Calculated properties

Crystal	Symmetry	System	Theory	Result	experiment
AgHfS4Sc	No. 74	-	DFT-r2SCAN	isochoric heat capacity (50 K) 44.8 J/(mol K); isochoric heat capacity (100 K) 94.5 J/(mol K); isochoric heat capacity (200 K) 143.5 J/(mol K); isochoric heat capacity (298 K) 158.9 J/(mol K); isochoric heat capacity (600 K) 170.8 J/(mol K); isochoric heat capacity (1000 K) 172.9 J/(mol K)	-
Hf2IrZr	No. 63	-	DFT-r2SCAN	energy above hull 80 meV/atom; cohesive energy 6.92 eV/atom; states at Fermi level 1.23 per eV per atom; unenhanced Sommerfeld coefficient 11.56 mJ/(mol K²); density 12.8 g/cm³; formation energy with spin-orbit coupling -0.543 eV/atom	-
Au3In in which antimony replaces 1 of 6 indium atoms	-	-	DFT-r2SCAN	volume change on forming from the elements -6.86 %; heat of formation -0.1008 eV/atom; energy above competing phases 0.0219 eV/atom	-
Sc2Pd4GaSi	Amm2	-	DFT-r2SCAN	energy above hull 11 meV/atom; cohesive energy 4.90 eV/atom; states at Fermi level 0.32 per eV per atom; unenhanced Sommerfeld coefficient 6.08 mJ/(mol K²); density 7.88 g/cm³	-
MgVN2	R-3m	(11-20) surface, 7.2 Å film	PBEsol+DMFT	electronic heat capacity coefficient γ 9.900 mJ/(mol K²)	-
TaW2VP4	P-6m2	-	PBEsol+DMFT	electronic heat capacity coefficient γ 11.008 mJ/(mol K²)	-
Ga5Mn2	No. 127	-	DFT-r2SCAN	energy above hull 18 meV/atom; cohesive energy 3.10 eV/atom; states at Fermi level 0.35 per eV per atom; unenhanced Sommerfeld coefficient 5.81 mJ/(mol K²); density 7.32 g/cm³	-
NbS2	No. 42	-	PBEsol+DMFT	electronic heat capacity coefficient γ 7.401 mJ/(mol K²)	NbS2 (P63/mmc): Sommerfeld coefficient = 18.39 mJ/(mol K²) (below 10 K, from the heat capacity, on a polycrystal)
CaSeSrTe	No. 160	-	r²SCAN+rVV10	isochoric heat capacity (50 K) 42.0 J/(mol K); isochoric heat capacity (100 K) 76.4 J/(mol K); isochoric heat capacity (200 K) 92.8 J/(mol K); isochoric heat capacity (298 K) 96.4 J/(mol K); isochoric heat capacity (600 K) 98.8 J/(mol K); isochoric heat capacity (1000 K) 99.6 J/(mol K)	-
Al4LaY	No. 216	-	r²SCAN, quasi-harmonic to first order, at constant pressure, with the electrons' part, if any	heat capacity at constant pressure at 300 K by r2SCAN 143.4 J/(mol K)	-
pure Pd5Ga3	-	-	DFT-r2SCAN	volume change on forming from the elements -11.9 %; heat of formation -496.8 kJ/mol; energy above competing phases 10.4 kJ/mol; Young's modulus 119 GPa; bulk modulus 162 GPa; shear modulus 43 GPa	-
O8Sr6Ta	No. 225	-	DFT-r2SCAN	vibrational entropy (50 K) 40 J/(mol K); vibrational entropy (100 K) 128 J/(mol K); vibrational entropy (200 K) 290 J/(mol K); vibrational entropy (298 K) 411 J/(mol K); vibrational entropy (600 K) 654 J/(mol K); vibrational entropy (1000 K) 840 J/(mol K)	-
HgNa2O6Pu	No. 58	-	DFT-r2SCAN	energy above hull 113 meV/atom; cohesive energy 3.99 eV/atom; states at Fermi level 0.17 per eV per atom; unenhanced Sommerfeld coefficient 4.0 mJ/(mol K²); density 6.63 g/cm³; formation energy with spin-orbit coupling -1.761 eV/atom	-
Al2Pt4TiY	No. 187	-	PBEsol+DMFT	electronic heat capacity coefficient γ 13.152 mJ/(mol K²)	-
Co6Sn6Y	No. 191	-	DFT-r2SCAN	energy above hull 113 meV/atom; cohesive energy 4.04 eV/atom; states at Fermi level 0.60 per eV per atom; unenhanced Sommerfeld coefficient 18.6 mJ/(mol K²); density 8.80 g/cm³; formation energy with spin-orbit coupling -0.034 eV/atom	-
HfMg2Sc4	No. 65	-	DFT-r2SCAN	energy above hull 108 meV/atom; cohesive energy 3.62 eV/atom; states at Fermi level 0.85 per eV per atom; unenhanced Sommerfeld coefficient 14.00 mJ/(mol K²); density 3.97 g/cm³; formation energy with spin-orbit coupling 0.081 eV/atom	-
Cu2Ga3Pd	No. 26	-	DFT-r2SCAN	energy above hull 54 meV/atom; cohesive energy 3.64 eV/atom; states at Fermi level 0.23 per eV per atom; unenhanced Sommerfeld coefficient 3.24 mJ/(mol K²); density 8.64 g/cm³	-
MoPd	No. 51	-	DFT-PBEsol	lowest optical phonon at the zone centre (negative if imaginary) 98.62 cm⁻¹; mean linear thermal expansion coefficient at 300 K 7.691 10⁻⁶/K; mean Grüneisen parameter at 300 K 2.197; heat capacity at constant pressure at 300 K 48.82 J/(mol K); entropy at 298.15 K 63.54 J/(mol K)	-
AgS2Sc	No. 113	-	DFT-r2SCAN	lowest optical phonon at the zone centre (negative if imaginary) 42.62 cm⁻¹; mean linear thermal expansion coefficient at 300 K 15.03 10⁻⁶/K; thermal expansion coefficient across the c axis at 300 K 27.04 10⁻⁶/K; thermal expansion coefficient along the c axis at 300 K -8.996 10⁻⁶/K; mean Grüneisen parameter at 300 K 1.764; heat capacity at constant pressure at 300 K 94.72 J/(mol K)	-
AlIr6Ti5	No. 71	-	DFT-r2SCAN	energy above hull 0.0 meV/atom; cohesive energy 6.81 eV/atom; states at Fermi level 0.52 per eV per atom; unenhanced Sommerfeld coefficient 14.6 mJ/(mol K²); density 13.43 g/cm³; formation energy with spin-orbit coupling -0.986 eV/atom	-
Ba2AsSe5	Cm	-	r²SCAN+rVV10	energy above hull 120 meV/atom; cohesive energy 3.82 eV/atom; states at Fermi level 0.21 per eV per atom; unenhanced Sommerfeld coefficient 4.00 mJ/(mol K²); density 5.15 g/cm³	-
CCrFe2Sn	No. 123	+3% uniaxial strain along [001], other dimensions held	PBEsol+DMFT	electronic heat capacity coefficient γ 109.20 mJ/(mol K²)	-
AuCa2P3Zn2	No. 194	-	DFT-r2SCAN	energy above hull 23 meV/atom; cohesive energy 3.47 eV/atom; states at Fermi level 0.06 per eV per atom; unenhanced Sommerfeld coefficient 1.20 mJ/(mol K²); density 5.22 g/cm³; formation energy with spin-orbit coupling -0.894 eV/atom	-
CuO6SrTe	No. 163	-	PBEsol+DMFT	electronic heat capacity coefficient γ 13.365 mJ/(mol K²)	-
AsCuGeZr	No. 129	-	DFT-r2SCAN	energy above hull 2 meV/atom; cohesive energy 4.75 eV/atom; states at Fermi level 0.14 per eV per atom; unenhanced Sommerfeld coefficient 1.28 mJ/(mol K²); density 7.54 g/cm³	-
Al4MnNi2	No. 166	-	PBEsol+DMFT	electronic heat capacity coefficient γ 59.374 mJ/(mol K²)	-
Hf3Rh2Sn3	No. 189	-	DFT-r2SCAN	energy above hull 63 meV/atom; cohesive energy 5.58 eV/atom; states at Fermi level 0.47 per eV per atom; unenhanced Sommerfeld coefficient 8.88 mJ/(mol K²); density 11.53 g/cm³; formation energy with spin-orbit coupling -0.615 eV/atom	-
B2 CuGd	-	-	DFT-r2SCAN	energy above hull 22 meV/atom; cohesive energy 4.12 eV/atom; states at Fermi level 0.51 per eV per atom; unenhanced Sommerfeld coefficient 2.40 mJ/(mol K²); density 8.63 g/cm³	-
AgF3Zn	No. 148	-	DFT-r2SCAN	isochoric heat capacity (50 K) 34.5 J/(mol K); isochoric heat capacity (100 K) 67.0 J/(mol K); isochoric heat capacity (200 K) 100.5 J/(mol K); isochoric heat capacity (298 K) 112.0 J/(mol K); isochoric heat capacity (600 K) 121.5 J/(mol K); isochoric heat capacity (1000 K) 123.5 J/(mol K)	-
AuZn8	I4/mmm	-	DFT-r2SCAN	energy above hull 47 meV/atom; cohesive energy 1.72 eV/atom; states at Fermi level 0.30 per eV per atom; unenhanced Sommerfeld coefficient 6.39 mJ/(mol K²); density 9.15 g/cm³; formation energy with spin-orbit coupling -0.038 eV/atom	-
InN2Sc2	No. 59	-	PET-MAD, harmonic, on a structure that the potential relaxed and DFT didn't	ratio of the lowest phonon gap's upper edge to its lower (1 if there is no gap) by a learned potential 1; zero-point energy by a learned potential 58.5 meV per atom; vibrational entropy at 298 K by a learned potential 119.0 J/(mol K)	-
MgNiCo3O8	R-3m	-	r²SCAN+U	vibrational entropy (50 K) 6 J/(mol K); vibrational entropy (100 K) 34 J/(mol K); vibrational entropy (200 K) 112 J/(mol K); vibrational entropy (298 K) 191 J/(mol K); vibrational entropy (600 K) 380 J/(mol K); vibrational entropy (1000 K) 536 J/(mol K)	-